Calculated properties

## Ba2Sr2Bi2S (I4/mmm)
r2SCAN+rVV10 and r2SCAN results
wavenumber of the most intense infrared band: 327 1/cm
infrared intensity I_IR of the strongest IR-active phonon: 688 km/mol
combined IR intensity of all vibrational modes: 1905 km/mol
highest polar longitudinal optical phonon frequency: 338 1/cm

## MoReS₄ (P2₁/m, No. 11)
r2SCAN+D3(BJ) results
average volume per atom: 18.1 Å³/atom

## Ag₂BaSnS₄(100) with a cubic cadmium sulfide (111)A overlayer
r2SCAN+rVV10 with HSE06 band edges results
valence band lineup (CdS measured from Ag₂BaSnS₄): -1.42 eV
conduction band lineup (CdS measured from Ag₂BaSnS₄): -0.63 eV

## BaSrZrSnO₆ (F-43m, No. 216)
r²SCAN results
magnetization M: 0.00 μ_B/atom

## SrRhSn₃ (I4mm, No. 107)
r²SCAN results
lightness (L*): 76
a*: 0.00
CIELAB b*: -2
C*: 2

## BiCrPaO₆ (P-31c, No. 163)
r²SCAN results
magnitude of the spin contribution to the chromium magnetic moment in the presence of SOC: 1.65 μB

## B2 ScPd
GGA-PBEsol results
average volume per atom: 17.4 Å³/atom
measured: volume = 17.69 Å³/atom (diffraction)

## Ca5YMg6 (Immm)
r²SCAN results
average QTAIM atomic volume of Ca: 18.1 Å3
average QTAIM atomic volume of Y: 27.4 Å3
average QTAIM atomic volume of Mg: 41.6 Å3

## Ca₅Cu₂ (C2/c, No. 15)
r²SCAN results
bulk modulus K: 27 GPa

## Pd₅Bi₂ (C2/m, No. 12)
r²SCAN results
Pd 4d electron count per atom (filled states): 9.4
DOS-weighted average of E − E_F over occupied Pd 4d states: -2.71 eV
Bi 6s electron count per atom (filled states): 1.7
DOS-weighted average of E − E_F over occupied Bi 6s states: -11.26 eV
Bi 6p electron count per atom (filled states): 3.1
DOS-weighted average of E − E_F over occupied Bi 6p states: -4.02 eV

## Zr₃Fe₈Sn (R3m, No. 160)
r²SCAN results
average volume per atom: 14.8 Å³/atom

## ZrRhIrZn (F-43m)
r²SCAN results
average volume per atom: 15.5 Å³/atom

## WIrAl (F-43m, No. 216)
r²SCAN results
average volume per atom: 17.2 Å³/atom

## manganese tetraboride (Immm, No. 71), (100)-plane biaxial strain: -2.4%
GGA-PBEsol results
unit-cell edge length a: 2.966 Å
cell length b: 4.479 Å
lattice constant c: 5.219 Å
crystal density: 4.704 g/cm3
mean distance to the closest neighbouring atom: 1.736 Å
min. B–1NN distance: 1.670 Å
measured: unstrained MnB4 (monoclinic): density = 4.45 g/cm³ (theoretical density from lattice)

## ordered Mg₀.₅Zn₀.₅O (Pna2₁, No. 33), Mg 2p3/2 XPS peak
HSE results
E_B measured from E_VBM: 46.73 eV

## amorphous O₀.₆₆₆₇Te₀.₃₃₃₃, Ti-for-Te substitution
HSE results
remark: this method missed its lab check; a learned potential made the glass
standard deviation over sites of the vertical charge transition level above the VBM, charge -1 to 0: 0.16 eV